Computed values

compound	symmetry	system	theory	result	measured
orthorhombic Y12Co5Sn	Immm	-	DFT (r2SCAN)	distance to the convex hull 0.0 meV per atom; cohesion energy 4.45 eV per atom; Fermi-level density of states 0.49 per eV per atom; Sommerfeld parameter γ from the bare DOS at EF 20.7 mJ/(mol K²); mass density 5.50 g/cm³; formation energy per atom including spin-orbit coupling -0.206 eV per atom	-
TaNb6Rh2	C2/m	-	DFT (r2SCAN)	distance to the convex hull 63 meV per atom; cohesion energy 6.61 eV per atom; Fermi-level density of states 0.72 per eV per atom; Sommerfeld parameter γ from the bare DOS at EF 15.30 mJ/(mol K²); mass density 10.24 g/cm³; formation energy per atom including spin-orbit coupling -0.231 eV per atom	-
triclinic PtAu7Zn4	P-1	-	DFT (r2SCAN)	distance to the convex hull 59 meV per atom; cohesion energy 3.15 eV per atom; Fermi-level density of states 0.30 per eV per atom; Sommerfeld parameter γ from the bare DOS at EF 8.4 mJ/(mol K²); mass density 14.84 g/cm³; formation energy per atom including spin-orbit coupling -0.185 eV per atom	-
tetragonal TaW4Mo5	P4/mmm	-	DFT (r2SCAN)	distance to the convex hull 4 meV per atom; cohesion energy 6.86 eV per atom; Fermi-level density of states 0.49 per eV per atom; Sommerfeld parameter γ from the bare DOS at EF 11.5 mJ/(mol K²); mass density 14.54 g/cm³; formation energy per atom including spin-orbit coupling -0.057 eV per atom	-
trigonal CoAuCu	P3m1	biaxially strained by +1% in the (11-20) plane	PBEsol+DMFT	γ 93.60 mJ/(mol K²)	-
tetragonal Ba2Au3ZnIn4	P-4m2	-	DFT (r2SCAN)	distance to the convex hull 28 meV per atom; cohesion energy 3.13 eV per atom; Fermi-level density of states 0.53 per eV per atom; Sommerfeld parameter γ from the bare DOS at EF 12.5 mJ/(mol K²); mass density 8.82 g/cm³; formation energy per atom including spin-orbit coupling -0.595 eV per atom	-
SrPdS2	I41/amd	-	r2SCAN+rVV10, harmonic, at constant volume	r²SCAN-calculated harmonic lattice heat capacity Cv at 298 K 91.6 J/(mol K)	-
tetragonal MnNi2Au	I4/mmm	-	DFT (r2SCAN)	distance to the convex hull 102 meV per atom; cohesion energy 4.10 eV per atom; Fermi-level density of states 0.55 per eV per atom; Sommerfeld parameter γ from the bare DOS at EF 5.20 mJ/(mol K²); mass density 11.75 g/cm³; formation energy per atom including spin-orbit coupling -0.131 eV per atom	-
tetragonal Ca2MnZn3Ge4	P-4m2	-	DFT (r2SCAN)	distance to the convex hull 19 meV per atom; cohesion energy 3.14 eV per atom; Fermi-level density of states 0.14 per eV per atom; Sommerfeld parameter γ from the bare DOS at EF 3.3 mJ/(mol K²); mass density 5.39 g/cm³	-
orthorhombic Cr2TeSe2	Immm	-	DFT (r2SCAN)	distance to the convex hull 114 meV per atom; cohesion energy 3.46 eV per atom; Fermi-level density of states 0.30 per eV per atom; Sommerfeld parameter γ from the bare DOS at EF 3.55 mJ/(mol K²); mass density 5.59 g/cm³; formation energy per atom including spin-orbit coupling -0.593 eV per atom	-
rock-salt NbC	Fm-3m	+0.8% biaxial strain in the (110) plane	PBEsol+DMFT	γ 1.858 mJ/(mol K²)	unstrained NbC (Fm-3m): Sommerfeld coefficient 2.84 mJ/(mol K²) (nearly stoichiometric, composition closest to 1:1)
orthorhombic Mn3P	Cmcm	-	PBEsol+DMFT	γ 58.40 mJ/(mol K²)	Mn3P (I-4): Sommerfeld coefficient 104 mJ/(mol K²)
tetragonal Ce2PuO4Te	P4/mmm	-	r2SCAN+U	distance to the convex hull 15 meV per atom; Fermi-level density of states 0.35 per eV per atom; Sommerfeld parameter γ from the bare DOS at EF 6.56 mJ/(mol K²); mass density 8.13 g/cm³; Fermi-level density of states g(EF) in the presence of SOC 0.29 per eV per atom	-
CoAu2CuGe2	Immm	-	PBEsol+DMFT	γ 12.600 mJ/(mol K²)	-
hexagonal Ti2InP	P6_3/mmc	-	PBEsol+DMFT	γ 3.880 mJ/(mol K²)	-
Na2HfSi2O7	P-1	-	DFT (r2SCAN)	vibrational entropy at 50 K 14 J/(mol K); vibrational entropy at 100 K 58 J/(mol K); vibrational entropy at 200 K 149 J/(mol K); vibrational entropy at 298 K 224 J/(mol K); vibrational entropy at 600 K 394 J/(mol K); vibrational entropy at 1000 K 535 J/(mol K)	-